{"formula": "B1 HfC", "case": "P = 4 GPa", "xc": "r²SCAN", "electron-phonon resistivity at 300 K [micro-ohm cm]": 12.3, "lab value": "HfC (rock salt, Fm-3m) at ambient pressure: resistivity 45 μΩ cm"}
{"formula": "tetragonal AcNiSi₃ (actinium nickel silicide)", "sg": "I4mm", "xc": "PBEsol", "electron-phonon resistivity at 300 K [micro-ohm cm]": 12.8}
{"formula": "tetragonal Ca-Au-Pb compound Ca₂AuPb", "sg": "P4/mmm", "xc": "r²SCAN", "electron-phonon resistivity at 300 K [micro-ohm cm]": 15.3}
{"formula": "cubic Zr₄CN₃", "sg": "Pm-3m", "case": "in the Ti₄CN₃ lattice", "xc": "PBEsol", "electron-phonon resistivity at 300 K [micro-ohm cm]": 6.1}
{"formula": "CsCl-type PdCa", "sg": "Pm-3m", "xc": "r²SCAN", "electron-phonon resistivity at 300 K [micro-ohm cm]": 7.3}
{"formula": "cubic ordered Ta₀.₅Nb₀.₅Tc", "sg": "Fm-3m", "xc": "r²SCAN", "electron-phonon resistivity at 300 K [micro-ohm cm]": 4.4}
{"formula": "rhombohedral HfTaVC₂ (hafnium tantalum vanadium carbide)", "sg": "R3m", "xc": "PBEsol", "electron-phonon resistivity at 300 K [micro-ohm cm]": 51.0}
{"formula": "trigonal TiTa₂C₃ (titanium tantalum carbide)", "sg": "P-3m1", "xc": "PBEsol", "electron-phonon resistivity at 300 K [micro-ohm cm]": 15.5}
{"formula": "rhombohedral Tl-In-Pb compound TlInPb₂", "sg": "R-3m", "xc": "PBEsol", "electron-phonon resistivity at 300 K [micro-ohm cm]": 17.9}
{"formula": "hexagonal W₂SiP", "sg": "P-6m2", "xc": "PBEsol", "electron-phonon resistivity at 300 K [micro-ohm cm]": 15.4}
{"formula": "tetragonal SrNiN (strontium nickel nitride)", "sg": "P4/mmm", "xc": "PBEsol", "electron-phonon resistivity at 300 K [micro-ohm cm]": 3.7}
{"formula": "Nb3Ru2Al", "sg": "P4/mmm", "xc": "PBEsol", "electron-phonon resistivity at 300 K [micro-ohm cm]": 41.9}
{"formula": "trigonal Li-Pd-Ag compound Li₂Pd₃Ag", "sg": "P-3m1", "xc": "r²SCAN", "electron-phonon resistivity at 300 K [micro-ohm cm]": 4.2}
{"formula": "hexagonal ReB2", "sg": "P63/mmc", "xc": "PBEsol", "electron-phonon resistivity at 300 K [micro-ohm cm]": 5.8}
{"formula": "AuGa2", "sg": "Fm-3m", "xc": "PBEsol", "remark": "doubtful", "electron-phonon resistivity at 300 K [micro-ohm cm]": 9.7, "lab value": "resistivity 12.9 μΩ cm (293 K, quoted from Jan and Pearson)"}
{"formula": "rock-salt TiN", "sg": "Fm-3m", "case": "+2.4% uniaxial strain along [001]", "xc": "PBEsol", "electron-phonon resistivity at 300 K [micro-ohm cm]": 16.0, "lab value": "unstrained TiN (fcc, Fm-3m): resistivity 21.7 μΩ cm (293 K)"}
{"formula": "rock salt LuS", "xc": "PBEsol", "remark": "doubtful", "electron-phonon resistivity at 300 K [micro-ohm cm]": 20.9}
{"formula": "trigonal Nb-Mo compound NbMo₂", "sg": "P-3m1", "xc": "PBEsol", "electron-phonon resistivity at 300 K [micro-ohm cm]": 4.2}
{"formula": "TaPt2", "sg": "Immm", "xc": "PBEsol", "electron-phonon resistivity at 300 K [micro-ohm cm]": 12.2}
{"formula": "tetragonal Zr-Ag compound Zr₂Ag", "sg": "I4/mmm", "case": "under biaxial strain of +0.75% in the (001) plane", "xc": "PBEsol", "electron-phonon resistivity at 300 K [micro-ohm cm]": 26.3}
{"formula": "L12 ZrAl₃", "sg": "Pm-3m", "xc": "r²SCAN", "electron-phonon resistivity at 300 K [micro-ohm cm]": 10.1, "lab value": "ZrAl3 (I4/mmm): resistivity 17 μΩ cm (293 K)"}
{"formula": "Pt", "case": "uniaxial [110] strain of +1.5%", "xc": "r²SCAN", "electron-phonon resistivity at 300 K [micro-ohm cm]": 10.6, "lab value": "unstrained Pt (Fm-3m): resistivity 10.6 μΩ cm (bulk)"}
{"formula": "ε-TiH2", "sg": "I4/mmm", "xc": "PBEsol", "electron-phonon resistivity at 300 K [micro-ohm cm]": 23.6, "lab value": "TiH2 (Fm-3m): resistivity 71 μΩ cm (polycrystal, 298 K, AC impedance at 10 Hz)"}
{"formula": "hexagonal Ca-Ni-Cu compound CaNiCu₄", "sg": "P-6m2", "xc": "r²SCAN", "electron-phonon resistivity at 300 K [micro-ohm cm]": 7.2}